Calculated properties

Task: estimate the r2SCAN + spin-orbit coupling result for holes in Sr2ZnS3 in Pnma.
Answer: thermopower S with 1e+18 carriers/cm³ at 600 K 671 μV K⁻¹, thermopower S with 1e+19 carriers/cm³ at 600 K 473 μV K⁻¹, thermopower S with 1e+20 carriers/cm³ at 600 K 279 μV K⁻¹ and thermopower S with 1e+21 carriers/cm³ at 600 K 103 μV K⁻¹

Task: estimate the PBEsol+D3(BJ) result for rhombohedral HgZn3S3Se in #160.
Answer: electron band mass 0.11 mₑ

Task: estimate the r2SCAN+rVV10 result for F-43m CdTe(100) on Pmn21 Te2SO7(010).
Answer: work of separation 0.18 J/m², shortest nearest-neighbor distance across the interface 2.75 Å and interface dipole 0.32 eV

Task: estimate the r²SCAN result for omeiite (OsAs2) in Pnnm.
Answer: V/N 17.1 Å³/atom
When it is measured, the volume is 16.66 Å³/atom (298 K, diffraction).

Task: estimate the r2SCAN+rVV10 result for orthorhombic La2CuGaSe5 in #36.
Answer: number of 5d electrons per lanthanum atom in filled states 1.8, number of 4f electrons per lanthanum atom in filled states 0.2, centroid of the occupied La 4f PDOS (E_VBM = 0) -1.65 eV, number of 3d electrons per copper atom in filled states 9.7, centroid of the occupied Cu 3d PDOS (E_VBM = 0) -1.85 eV and number of 4s electrons per gallium atom in filled states 1.0

Task: estimate the r2SCAN+U result for SrMnF4 in Cmc21.
Answer: ⟨μ_spin(Mn)⟩ including induced moments 5 Bohr magnetons

Q: What does MS0 give for triclinic TiAuCl6 in #2 (remark: doubtful: it includes the strain energy of another functional's geometry)?
A: The formation enthalpy is -1.04 eV/atom.

Q: What does HSE give for triclinic Ga2ScIn3N6 in #1?
A: The calculated energy band gap is 2.00 eV.

Q: What does r²SCAN give for Ni6InBi in P4/mmm?
A: The density of states at the Fermi energy including spin-orbit interaction is 0.58 per eV per atom.

Q: What does r2SCAN+rVV10 give for tetragonal CaAu2F12 in #115?
A: The axial strain εa (%) at a volume strain of 1% is 0.30 and the per cent change in c-axis length for a unit-cell volume change of 1 per cent is 0.41.

Q: What does HSE give for Ruddlesden–Popper Cs3Cd2Cl7?
A: The calculated minimum direct energy gap is 4.265 eV.

Task: estimate the r²SCAN result for tetragonal YbSn in #123.
Answer: Re εr at 633 nm wavelength -3.4 and ε″(633 nm) 13

Task: estimate the HSE result for monoclinic ScPuCl6 in #12.
Answer: calculated energy band gap 3.54 eV

Task: estimate the GGA-PBEsol result for tetragonal GaAl4As4Sb in #119 (remark: doubtful).
Answer: total (electronic + ionic) dielectric constant 12.9

Task: estimate the r²SCAN result for SrMn2C2 in I4/mmm.
Answer: mean Bader charge on strontium atoms 1.41 e, mean Bader charge on manganese atoms 0.84 e and mean Bader charge on carbon atoms -1.55 e

Task: estimate the HSE result for a neutral indium monovacancy (site 2 of 2) in orthorhombic In3AlN4 in #38 (relative to the pure elements, supercell of 32 atoms) (remark: doubtful: it includes the strain energy of another functional's geometry).
Answer: formation energy E_f 6.13 eV

Q: What does r²SCAN give for Ti5NbFe4 in P4/mmm?
A: The intraband plasma frequency is 3.12 eV, the root-mean-square Fermi velocity is 3.70 ×10⁵ m/s, the ρλ is 20.5 ×10⁻¹⁶ Ω m², the lowest free-carrier plasma energy is 2.22 eV, the largest principal value of ωp is 3.48 eV and the ρλ product along the best axis is 16.5 ×10⁻¹⁶ Ω m².

Task: estimate the r2SCAN shifted to the HSE06 gap result for tetragonal Sc2TeO6 in #136.
Answer: long-wavelength refractive index 1.95, high-frequency dielectric constant 3.79, refractive index at 589 nm 1.98, Δn(λ → ∞) 0.099, birefringence Δn at 589 nm 0.103 and Abbe value 41

Task: estimate the r2SCAN+rVV10 result for monoclinic K2NpSbSe4 in #10.
Answer: convex hull distance ΔE_hull 13 meV atom⁻¹, cohesion energy 3.84 eV/atom and density ρ 5.27 g/cm^3

Q: What does r2SCAN+rVV10 give for monoclinic Tl3Ac2ScSe6 in #12?
A: The convex hull distance ΔE_hull is 51 meV atom⁻¹, the cohesion energy is 4.48 eV/atom, the density ρ is 7.07 g/cm^3 and the E_form (SOC) is -1.510 eV/atom.

Q: What does r²SCAN give for rhombohedral Nb3Fe8Zn in #160?
A: The shear modulus G is 91 GPa and the Young's modulus is 232 GPa.

Task: estimate the r²SCAN result for rhombohedral CsNpF6 in #148.
Answer: VB1–VB2 splitting in the spin channel of the VBM 0.50 eV and magnitude of the VBM offset between spin channels 2.65 eV

Q: What does r²SCAN give for zircon-type HoVO4?
A: The electron band mass is 1.20 mₑ.

Q: What does r²SCAN give for tetragonal Sr2AgAu3As4 in #115?
A: The intraband plasma frequency is 3.76 eV, the root-mean-square Fermi velocity is 5.80 ×10⁵ m/s, the ρλ is 21.9 ×10⁻¹⁶ Ω m², the lowest free-carrier plasma energy is 2.39 eV, the largest principal value of ωp is 4.29 eV and the ρλ product along the best axis is 17.5 ×10⁻¹⁶ Ω m².